DFT results

| formula | symmetry | case | experiment | functional | remark | result |
|---|---|---|---|---|---|---|
| tetragonal AgAlSiSe4 | I-4 | uniaxially strained by +2% along [001] | - | r2SCAN meta-GGA | - | lowest optical phonon at the zone centre (negative if imaginary) 51.28 cm⁻¹; mean electronic relative permittivity 6.213; long-wavelength refractive index (mean over directions) 2.493; birefringence (extraordinary less ordinary index) -0.022 |
| orthorhombic lithium ytterbium antimonide (LiYbSb) | Pnma | - | - | r2SCAN + spin-orbit coupling | The undoped crystal's own electrons and holes change the coefficient by 10 μV/K or more up to 10²¹ per cm³ at 300 K, up to 10²¹ at 600 K and up to 10²¹ at 900 K, and the second set's often at heavier doping and lower temperature too. Those values, of which some even have their sign reversed, hang on the overlap, and on giving electrons and holes the same relaxation time. r2SCAN can close a real gap; The holes are so heavy that they may hop rather than move in bands, which the calculation assumes | undoped Seebeck coefficient (c, 300 K) -67 μV/K; undoped Seebeck coefficient (c, 600 K) -72 μV/K; undoped Seebeck coefficient (c, 900 K) -68 μV/K |
| monoclinic calcium bismuth sulfide (CaBi4S7) | Cm | - | - | r2SCAN+rVV10 | - | hole mass (at 5° from a) 0.52 m_e; hole mass (along b) 0.59 m_e; hole mass (at 5° from the normal to the ab plane) 0.79 m_e |
| triclinic C20H28CoNa2O26 | P-1 | - | - | r2SCAN+U+rVV10 | - | distance to the next valence band of its spin 0.30 eV; distance to the valence top of the other spin 0.58 eV |
| low carnegieite (NaAlSiO4) | - | point defect V_O, Wyckoff 4a (0.24, 0.35, 0.4), at the chemical potential limit that most favors the defect | - | r2SCAN with HSE06 band edges | further charges may be stable | formation energy with Fermi level at valence band top (charge +2) -3.87 eV; formation energy with Fermi level at valence band top (charge +1) -0.90 eV; formation energy with Fermi level at valence band top (charge 0) 1.41 eV |
| Y2Be2GeO7 | P-421m | holes | - | HSE06 + spin-orbit coupling | - | highest power factor over relaxation time (300 K) 18 ×10¹⁰ W/(m K² s); highest power factor over relaxation time (600 K) 20 ×10¹⁰ W/(m K² s); highest power factor over relaxation time (900 K) 20 ×10¹⁰ W/(m K² s) |
| monoclinic tin telluride (Sn2Te5) | C2/m | - | - | r2SCAN+rVV10 | - | elastic constant (C11) 39.1 GPa; elastic constant (C12) 9.8 GPa; elastic constant (C13) 12.4 GPa; elastic constant (C22) 55.0 GPa; elastic constant (C23) 13.9 GPa; elastic constant (C33) 25.7 GPa |
| film of TaSi2(0001) [P6422] on LaCuOS(102) [P4/nmm], fit 3 | - | - | - | r2SCAN+rVV10 | - | shortest distance across 1.97 Å; interface dipole 0.928 eV |
| hexagonal HfZrSbAs | P63mc | - | - | r2SCAN meta-GGA | - | nearest neighbours (Hf–As) 2.66 Å; nearest neighbours (Zr–As) 2.69 Å; nearest neighbours (Hf–Sb) 2.93 Å |
| tetragonal ZrTa2Al4 intermetallic | I4/mmm | point defect Al_Zr (q = 0), 28-atom supercell | - | r2SCAN+SOC | - | density of states within about 0.4 eV of the Fermi level 0.389 states/eV per atom |
| film of SiC(110) [F-43m] on Ca4As2O(101) [I4/mmm], fit 3 | - | - | - | r2SCAN+rVV10 | - | work of separation 1.43 J/m²; shortest distance across 2.40 Å; interface dipole 2.08 eV |
| triclinic K2GeSe3 | P-1 | at T = 300 K | - | r2SCAN+rVV10 | - | median free path (heat carriers) 9.5 nm; median speed (heat carriers) 1.4 km/s; median lifetime (heat carriers) 5.5 ps |
| rhombohedral cobalt aluminum selenide (CoAl2Se4) | R-3m | - | - | r2SCAN+rVV10 | - | net moment 0.00 μB/atom |
| tetragonal Sc2MgRh2 intermetallic | P4/mbm | - | - | r2SCAN meta-GGA | - | reflectance (450 nm) 48 %; reflectance (550 nm) 50 %; reflectance (633 nm) 50 %; reflectance (650 nm) 49 % |
| tetragonal Sc3TiCu2 intermetallic | P4mm | - | - | r2SCAN meta-GGA | - | field gradient Vzz (Ti) 1.16 ×10²¹ V/m²; field gradient's asymmetry (Ti) 0.00; quadrupole coupling size (Ti) 6.94 MHz; highest NQR line (Ti) 1.49 MHz |
| Na2TlAsS4 | Pmn21 | - | - | r2SCAN+rVV10 | - | volume 24.8 Å³/atom |
| monoclinic rubidium lithium tin selenide (RbLiSnSe3) | P21/m | - | - | r2SCAN+rVV10 shifted to the HSE06 gap | - | refractive index at long wavelengths 2.50; electronic permittivity 6.23; refractive index at 589 nm 2.96; birefringence at long wavelengths 0.238; birefringence at 589 nm 0.587; onset of direct absorption at 1 per μm 1.88 eV |
| orthorhombic Y3Cu4Zn4 intermetallic | Immm | - | - | r2SCAN meta-GGA | - | energy of formation -0.30 eV/atom |
| monoclinic PdCuAg intermetallic | C2/m | - | - | r2SCAN meta-GGA | - | mean interband ε2 from 800 to 2500 nm 15 |
| cubic potassium fluoride | Pm-3m | - | KF (Fm-3m): transverse speed of sound 2.59 km/s (at 298 K), Debye temperature 336 K (calorimetric, low-temperature limit); KF (NaCl structure, Fm-3m): longitudinal speed of sound 4.63 km/s (polycrystal, derived from elastic constants and density, VRH average) | r2SCAN meta-GGA | - | bulk over shear modulus 1.96; longitudinal sound speed 4.89 km/s; transverse sound speed 2.69 km/s; mean sound speed 3.00 km/s; Debye temperature 354 K; minimum lattice thermal conductivity 0.90 W/(m K) |
| Sr2PdZn3Ge4 | P-4m2 | - | - | r2SCAN meta-GGA | - | mean Bader charge (Sr) 1.39 e; mean Bader charge (Pd) -0.65 e; mean Bader charge (Zn) 0.03 e; mean Bader charge (Ge) -0.55 e |
| tetragonal VFeRh2 intermetallic | P4/mmm | - | - | r2SCAN meta-GGA | - | net moment 0.59 μB/atom |
| β-Al0.25Ga1.75O3/β-Ga2O3 heterostructure on a (001) β-Al0.5Ga1.5O3 substrate | - | - | - | a dielectric-dependent hybrid + spin-orbit coupling | this method failed a lab check: barrier for holes | hole barrier from the first layer into the second -0.013 eV |
| tetragonal lanthanum iron platinum germanide (La2FePt3Ge4) | P-4m2 | - | - | r2SCAN meta-GGA | - | resistivity times mean free path along worst axis 79.3 ×10⁻¹⁶ Ω m² |